Calculated properties

crystal; space group; system; theory; result; measured
GaAl5P5As; Pmm2; -; HSE12s; "calculated smallest direct gap 2.154 eV; hole mass (harmonic mean over directions) 0.324 m_e"; -
Cd4MgSe5; I-4; -; evGW0@r2SCAN; calculated smallest direct gap 2.150 eV; -
cristobalite-type PNO; I2_12_12_1; +0.8% uniaxial strain along [100]; r2SCAN; calculated smallest direct gap 6.296 eV; -
HfSn2S6; P-31m; -; HSE06; calculated smallest direct gap 1.759 eV; -
YRb3Cl6; R-3; -; HSE06; "calculated smallest direct gap 6.564 eV; shear modulus (Hill average) 5.43 GPa; Young's modulus (Hill average) 14.39 GPa; elastic constant C11 24.65 GPa; elastic constant C12 12.73 GPa; elastic constant C13 8.59 GPa"; -
AlInPSb; P3m1; on the lattice of InAlAsSb; HSE06; calculated smallest direct gap 0.537 eV; -
Ca5Se4Te(001) slab; I4/m; 11.9 Å film; HSE06; calculated smallest direct gap 2.999 eV; -
Zn3SSeTe; Imm2; -; PBEsol; calculated smallest direct gap 1.051 eV; -
In3YC3; P6_3/mmc; -; HISS; calculated smallest direct gap 1.619 eV; -
Sr2TaNbF14; Pm; -; HSE06; calculated smallest direct gap 6.993 eV; -
ZnAuCuGeS4; I-4; -; PBEsol+D3(BJ); calculated smallest direct gap 0.324 eV; -
LiKS; P6_3/mmc; -; r2SCAN; calculated smallest direct gap 3.375 eV; -
C10H10Fe; P2_1/c; -; evGW0@r2SCAN; calculated smallest direct gap 5.258 eV; -
AuRbF6; R-3m; on the lattice of CsAuF6; HSE06; calculated smallest direct gap 4.731 eV; -
Cu2ZnGeS4 (copper zinc germanium sulfide); Ama2; -3% biaxial strain in the (001) plane, other dimensions held; HSE06; "calculated smallest direct gap 1.873 eV; median energy of the optical transitions 7.027 eV; energy relative to the unstrained cell 19.92 meV/atom; mean in-plane stress, positive in tension -5.244 GPa"; unstrained Cu2ZnGeS4 (Pmn21): smallest direct gap 2.38 eV (300 K, electrolyte electroreflectance)
AsOFCl2; P2_1/c; at 1 GPa; mBEEF; calculated smallest direct gap 3.633 eV; -